DFT results

| Crystal | Space group | System | Functional | Remark | Result | experimental value |
|---|---|---|---|---|---|---|
| K2NiTe2 | Immm | - | r2SCAN+rVV10 | without LO-TO splitting | highest zone-center phonon frequency 242 cm⁻¹ | - |
| Tl2CoBr4 | P2_1/m | - | r2SCAN+rVV10 | - | calculated band gap 1.9 eV | - |
| CoZnGa2 | P2_1/c | - | GGA-PBE | - | density 6.87 g/cm³; energy above competing phases 12 meV/atom; cohesive energy 3.06 eV/atom; states at Fermi level 0.12 per eV per atom | - |
| LiSnSe2 | R-3m | - | r2SCAN+rVV10 | - | density 5.39 g/cm³; cohesive energy 3.42 eV/atom; states at Fermi level 0.313 per eV per atom | - |
| GdAg2 | I4/mmm | - | GGA-PBE | - | bulk modulus 68 GPa | - |
| MnZrF6 | P63/mmc | - | r²SCAN | - | density 3.10 g/cm³; cohesive energy 5.36 eV/atom | MnZrF6 (cubic, ordered ReO3 type, Fm-3m): density = 3.177 g/cm³ (X-ray density) |
| Pb3SiGe4 | P-43m | on the lattice of Sn3SiGe4 | GGA-PBEsol | - | density of states within about 0.2 eV of the Fermi level 0.092 states/eV per atom | - |
| HfZrO4 | P-4m2 | - | GW (G0W0@LDA) | - | calculated smallest direct gap 6.154 eV | - |
| Cs2Te2S | P2_1 | - | r2SCAN+rVV10 | - | density 4.55 g/cm³; energy above competing phases 20 meV/atom; cohesive energy 2.89 eV/atom | - |
| CdIn2S4 | Fd-3m | - | LDA | - | mean electron effective mass 0.10 electron masses | electron mass = 0.17 m_e (Faraday effect) |
| Y3Al3Cr2O12 | Ia-3d | - | r2SCAN+U | - | shear modulus 99.6 GPa; Young's modulus 253 GPa | - |
| ZnInGaSe4 | I-4 | - | LDA | - | hole mass (harmonic mean over directions) 0.221 m_e; shear modulus (Hill average) 24.12 GPa; Young's modulus (Hill average) 61.40 GPa; elastic constant C11 66.87 GPa; elastic constant C12 41.58 GPa; elastic constant C13 32.06 GPa | - |
| B1 ZrN | - | at 5 GPa | RPBE | - | volume 12 Å³ per atom | ZrN (Fm-3m) at ambient pressure: volume = 11.99 Å³/atom (diffraction) |
| Mn3IrC | Pm-3m | transition: Néel | r²SCAN | - | energy of disordered spins above the order 59 meV per spin; share of their size that disordered spins keep 102 %; change of pressure as the spins disorder 2.4 GPa | - |
| Li | Fm-3m | - | r²SCAN | - | electron-phonon coupling constant λ 0.372; electrons' mean free path at 300 K 11.86 nm | Li (phase not stated): electron–phonon coupling constant = 0.25 (point-contact (transport-like) lambda, free-electron model, point-contact spectroscopy) |
| Ba2BiInO6 | Fm-3m | - | rev-vdW-DF2 | - | volume 15 Å³ per atom | - |
| NbRuNiSi2 | I-4m2 | - | PET-OMAD-S (machine-learned potential) | - | shear modulus (Hill average) 70.46 GPa; Young's modulus (Hill average) 189.5 GPa; elastic constant C11 265.7 GPa; elastic constant C12 192.8 GPa; elastic constant C13 141.8 GPa; elastic constant C33 349.3 GPa | - |
| wurtzite CdSe | P63mc | - | rSCAN | - | energy relative to the zinc blende structure 0.14 meV/atom | - |
| TlNb3Te3 | P6_3/m | - | r2SCAN+rVV10 | - | density 7.53 g/cm³; energy above competing phases 72 meV/atom; cohesive energy 4.68 eV/atom; states at Fermi level 0.19 per eV per atom | - |
| CaTlIn | P6_3mc | - | r²SCAN | - | net magnetic moment 0.0 μB per atom | - |
| FeCoGaSi | F-43m | double counting: fixed, kelvin: 600 | PBEsol+DMFT at 600 K with a fixed double counting, paramagnetic | - | paramagnet's gap by DMFT 0.0 eV; mass enhancement by DMFT 1.6; electronic heat capacity coefficient γ by DMFT, per formula unit 8.1 mJ/(mol K²); paramagnet's largest lasting local moment along one axis by DMFT 0.3 μB; largest instantaneous local moment along one axis by DMFT 1.66 μB | - |
| TiWRe2 | Fm-3m | - | r²SCAN | - | share of sunlight that a flat surface absorbs 39 %; plasmonic quality −ε1/ε2 at 633 nm 0.07; reflectance at 633 nm 59 %; transmittance of daylight through a film 10 nm thick 19 %; contrast of the reflectance between polarisations at 633 nm 0 points; mean ε2 of the transitions between bands from 800 to 2500 nm 46.9 | - |
| α-quartz BeF2 | P3_121 | - | GGA-PBEsol | doubtful | volume 11 Å³ per atom | volume = 11.21 Å³/atom (100 K, diffraction) |
| 4H-SiC, doped with 10^20.15 cm⁻³ Al, grown at 2200 °C with anion share 0.8 | - | - | HSE06 defect energies in mass action | - | log10 of the holes per cm³ 19.13; log10 of the solubility per cm³ 20.27; supersaturation -0.115 eV | - |
| GeSi3 | Fmm2 | - | GFN1-xTB (tight binding) | - | volume 24 Å³ per atom | - |
| RbCaBi | P4/nmm | - | r2SCAN+rVV10 | - | density 4.40 g/cm³; energy above competing phases -92 meV/atom; cohesive energy 2.75 eV/atom | - |
| SnSi5 | I-4m2 | -1.5% biaxial strain in the (001) plane | B3LYP | - | calculated band gap 1.5 eV | - |
| HfSSe | P3m1 | freestanding sheet, 1 layer | LDA | - | cleavage energy 0.2 J/m² | - |
| YZrS2 | R-3m | - | r²SCAN | - | formation energy -1.9 eV per atom | - |
| TaRuRhAl | P4mm | - | GGA-PBEsol | - | volume 14 Å³ per atom | - |
| LaMn2As2 | I4/mmm | - | r²SCAN | - | largest atomic moment 3.77 μB; magnetisation 0.00 T; size of the spin polarisation at Fermi level 0.0 %; lead of parallel spins over the best other order -240 meV per magnetic atom | - |
| MnP-type PdSi | Pnma | - | r²SCAN | - | calculated band gap 0.0 eV | band gap = 0 eV (B31, a metal, no gap) |